tetragonal Ca1 Cu2 F8 in I422, No. 97 was studied in r²SCAN (remark: without LO-TO splitting), where its highest zone-center phonon equals 664 cm-1.

Within r²SCAN, rhombohedral B2 N1 P1 in R3m, No. 160 (-0.75% (0001) biaxial strain) (remark: without LO-TO splitting) is found to have a highest zone-center phonon of 1087 cm-1.

Within r²SCAN, tetragonal Ni1 Pt4 Sn3 Sr2 in P-4m2, No. 115 is found to have a resistivity times mean free path along worst axis of 59.2 ×10⁻¹⁶ Ω m².

rhombohedral Co1 Fe6 Ge1 in R-3m, No. 166 was studied in r2SCAN, with independent particles, where its film's extinction coefficient k at 365 nm equals 2.78 and its film's refractive index n at 365 nm equals 2.65.

Within r²SCAN, chalcopyrite ZnSnN2 (600 K) is found to have a frequency below which heat is carried (50%) of 74 cm-1 and a frequency below which heat is carried (90%) of 169 cm-1.

tetragonal ordered Ba0.5Sr0.5TiO3(110) surface in I4mm, No. 107 (BaSrO2-terminated, with Ti2O4 beneath, from the bulk band edges) was studied in HSE06, where its surface electron affinity equals 0.64 eV.

Within r²SCAN, orthorhombic Ag2 Al1 Ca2 in Immm, No. 71 is found to have an interband ε2 (3 eV) of 3.0 and an interband ε2 (5 eV) of 4.8.

orthorhombic B6 Sc3 Si1 in Pmma, No. 51 was studied in r²SCAN, where its bulk modulus equals 177 GPa.

Within r2SCAN+rVV10, C10H5ClF2N2OS in P-1 is found to have a volume of 11.4 Å³/atom. Measurements on it find a volume of 12.41 Å³/atom (296 K, diffraction).

Within r2SCAN+rVV10, single-layer MoTe2 supported on Sb(0001) is found to have a unrelaxed work of separation of 0.263 J/m², a spacing of 3.65 Å, a work function of the contact of 4.14 eV and a change of vacuum level on adding the sheet of -0.0880 eV.

C22H24O6S2 in P-1 was studied in r2SCAN+rVV10, where its elastic constant (C24) equals 3.2 GPa, its elastic constant (C25) equals 1.1 GPa, its elastic constant (C26) equals -0.9 GPa, its elastic constant (C34) equals 2.5 GPa, its elastic constant (C35) equals 2.8 GPa and its elastic constant (C36) equals 2.6 GPa.

Cs3O4F in I4/mmm (at 2 GPa) was studied in LDA, where its calculated band gap equals 0.00 eV.

Within HSE06, Ga2AlB2As5 in Imm2 is found to have a calculated band gap of 1.15 eV.

Within r²SCAN, orthorhombic Lu3 O7 Ta1 in C222_1, No. 20 is found to have an electron Frohlich coupling of 3.45, an electron polaron binding of 254 meV, a hole Frohlich coupling of 3.72, a hole polaron binding of 275 meV and a hole polaron mass of 4.6 m_e.

Within r2SCAN+SOC, orthorhombic Co2 Ni1 Pd6 in Fmmm, No. 69 is found to have an orbital moments (spins along b, Co) of 0.091 μB and an orbital moments (spins along b, Ni) of 0.077 μB.

Within OFR2, cubic Au12 Cu1 Zn3 in Im-3m, No. 229 (+2.4% (001) biaxial strain) (remark: doubtful: the k-mesh, or the interpolation on it, may be too coarse) is found to have a density of states within about 0.4 eV of the Fermi level of 0.322 states/eV per atom.